Ti4RuB2As (I4/mcm) / r2SCAN / volume 13 Å³/atom
NaHgF3 (P42/mmc) / r2SCAN / volume 20 Å³/atom
TiTaRhAl (P4mm) / PBE / volume 16 Å³/atom
LiClO4·H2O (P1) / r2SCAN+rVV10 / volume 10 Å³/atom
Li3YSb2 (P-3m1), NSP calculation / PBE / volume 21 Å³/atom
KNbS2 (P63/mmc) / HSEsol / volume 19 Å³/atom; vs experiment: volume = 19.65 Å³/atom (diffraction)
ordered CoTe0.5Se0.5 (P4mm) / r2SCAN+rVV10 / volume 20 Å³/atom
Cu2AlInTe4 (I-4) / PBEsol / volume 28 Å³/atom
Cs2GeF6 (Fm-3m) / r2SCAN+rVV10 / volume 19 Å³/atom; vs experiment: volume = 20.18 Å³/atom (diffraction)
ZrTi2Ge (Cmcm) / r2SCAN / volume 18 Å³/atom
chalcopyrite LiGaTe2 / r2SCAN / volume 30 Å³/atom
Ba2Fe2O5 (R-3m) / r2SCAN / volume 16 Å³/atom
Hf2TiC3 (P-3m1) / PBEsol / volume 11 Å³/atom
rocksalt NaI / PET-OMAD-S (machine-learned potential) / volume 33 Å³/atom; vs experiment: volume = 33.90 Å³/atom (diffraction)
wurtzite MgSe, pressure: 6 GPa / PBEsol / volume 24 Å³/atom
cubic double perovskite Ba2FeMoO6 / r2SCAN / volume 13 Å³/atom; vs experiment: volume = 13.13 Å³/atom (diffraction)
alpha-CaF2, ε_[001] = +1%, uniaxial / PET-MAD-S 1.6 (machine-learned potential) / volume 14 Å³/atom; vs experiment: unstrained CaF2 (Fm-3m): volume = 13.59 Å³/atom (298 K, diffraction)
K4PbO4 (P-1), NSP calculation / PBE / volume 22 Å³/atom; vs experiment: K4PbO4 (P-1): volume = 20.79 Å³/atom (diffraction)
Pt3ZnGa2 (P6/mmm) / r2SCAN / volume 17 Å³/atom
PaCBr (Pmmn) / r2SCAN+rVV10 / volume 25 Å³/atom
Au3IBr (Cmcm) / r2SCAN / volume 30 Å³/atom
rocksalt LiCl (Fm-3m), pressure: 2.5 GPa / PBE / volume 16 Å³/atom; vs experiment: LiCl (Fm-3m) at ambient pressure: volume = 17.00 Å³/atom (diffraction)
InGeSbO6 (P312) / HSE06 / volume 11 Å³/atom
CsCl-type MgY / r2SCAN / volume 28 Å³/atom; vs experiment: volume = 27.65 Å³/atom (diffraction)
KLuP2S6 (P-1) / r2SCAN / volume 23 Å³/atom
FeThI5Br (P1) / r2SCAN+U+rVV10 / volume 38 Å³/atom
Y2Pb5Sn (P4/mmm) / r2SCAN / volume 28 Å³/atom
Ac2NiTcO6 (P4/mbm) / r2SCAN+U / volume 13 Å³/atom
Li2AuP (Cmcm) / r2SCAN / volume 17 Å³/atom
LaRu2P2 (I4/mmm) / PW91 / volume 18 Å³/atom
RaPtF6 (R-3) / r2SCAN+rVV10 / volume 15 Å³/atom
K2MgF4 (I4/mmm) / r2SCAN / volume 15 Å³/atom